First-principles data

r2SCAN+rVV10 gives Ag6Br5F (space group P3m1) an E above hull of 99 meV per atom, an atomization energy per atom of 2.74 eV per atom and a ρ_calc of 5.85 g/cc.

r2SCAN+rVV10 gives C16H11NOS (space group Cc) a VB1–VB2 splitting of 0.00 eV.

r2SCAN meta-GGA gives Lu4SiSe3 (space group I4/mmm) a formation enthalpy of -1.66 eV per atom.

rev-vdW-DF2 predicts that vanadium ditelluride (space group P63mc) (external pressure of 2 GPa) (remark: doubtful) has a net magnetization of 0.21 μ_B/atom.

When EuIrGe3 (I4mm) is measured, a = 4.43, c = 10.041 Å (tetragonal BaNiSn3-type, powder XRD). vdW-DF2 gives EuIrGe3 (space group I4mm) a length of lattice vector a of 4.647 angstrom and a length of lattice vector c of 10.411 angstrom.

PET-OMAD-S (machine-learned potential) gives AuInSn2 (space group P4mm) a lowest optical-branch frequency at the BZ center (negative for an imaginary mode) of 29.68 1/cm.

r2SCAN meta-GGA gives Sc4As2O (space group I4/mmm) a theoretical energy gap of 0.00 eV.

r2SCAN+rVV10 predicts that Pb2ZrTiO6 (110) [I4mm] [perovskite (100)] grown on Ge (100) [Fd-3m] has an interface separation energy of 0.94 J/m2, a shortest interatomic distance across the interface of 1.90 angstrom and an interfacial dipole shift of -1.63 eV.